Computed values

Crystal  Space group  Case  Theory  Remark  Mean atomic volume [Å^3/atom]  observed
CSi3  P3m1  under 10 GPa pressure  WC  -  13.3  -
CdHgTe2  Pbam  -  HSE06+D3  -  32.7  -
B4Nb3  Immm  -  SevenNet-l3i5 (machine-learned potential)  -  10.6  volume 10.97 Å³/atom (diffraction)
PtS4Zr  P2/m  -  r2SCAN+D3(BJ)  -  20.6  -
H11Na2O8P  Pmn21  -  r2SCAN+D3(BJ)-ATM  -  9.3  volume 9.40 Å³/atom (diffraction)
AsCaN4P  Cc  -  PET-MAD-S 1.6 (machine-learned potential)  -  12.6  -
SnSi2Ge3  Cm  -1% biaxial strain in the (001) plane  rVV10  -  24.8  -
Al4FeRh3  P4/mmm  -  r2SCAN  -  12.9  -
CaGe3Se4  Pm  -  r2SCAN+rVV10  -  24.1  -
rhombohedral Y2Fe17N3  R-3m  -  r2SCAN  -  12.5  -
Gd4S3Si  R-3m  -  r2SCAN  -  23.0  -
CoMoTi4  Cmmm  -  r2SCAN  -  15.6  -
Ca3OSi  Pm-3m  -  r2SCAN  -  20.7  Ca3OSi (Pnma): volume 20.98 Å³/atom (diffraction)
GeHfN2O  I4mm  -  B3PW91  -  15.2  -
In2RhYb  Cmcm  -  r2SCAN  -  21.7  -
As2Ni5O12  C2/m  -  r2SCAN  -  10.5  -
MgNi2Si2  I4/mmm  -  r2SCAN  -  13.8  -
Cl5Ta  C2/m  -  MS2  -  30.6  volume 26.38 Å³/atom (193 K, diffraction)
Mn0.25Y0.75CoGe  Pnma  random alloy  r2SCAN  One of its two starts of the spins gave no result, and may have been far lower, so its energies are only upper limits  16.8  -
MoSi2Zr2  P4/mbm  -  PBEsol  -  16.8  -
V3Nb2Al  P4/mmm  -  HSE06  -  15.1  -
AgGeO5Ta  C2/c  -  r2SCAN  -  13.2  -
HgInPSe  R3m  -  PBEsol  -  26.9  -
CuO10Si4Sr  P4/ncc  -  r2SCAN  -  13.3  volume 13.24 Å³/atom (298 K, diffraction)
Au5Rb  P6/mmm  -  PBEsol  -  21.3  volume 21.29 Å³/atom (diffraction)
Al3CaEuO7  P21  -  r2SCAN  -  12.7  -
HgInPS  R3m  -  PBEsol  -  25.3  -
C2Cr3  Cmcm  +1.2% uniaxial strain parallel to [010]  HSE06  -  8.6  unstrained C2Cr3 (Pnma): volume 8.98 Å³/atom (diffraction)
Ag2S4SiZn  Pmn21  -  r2SCAN+D3(BJ)  -  20.4  -
Er2HfNa2S6  C2/m  -  r2SCAN  -  23.3  -
Al2GaSb3  I-4m2  under 1.5 GPa pressure  r2SCAN  -  28.6  -
L11 CuPt  -  biaxial ε∥ = -1.6%, (10-10) plane  PET-OMAD-S (machine-learned potential)  -  13.1  -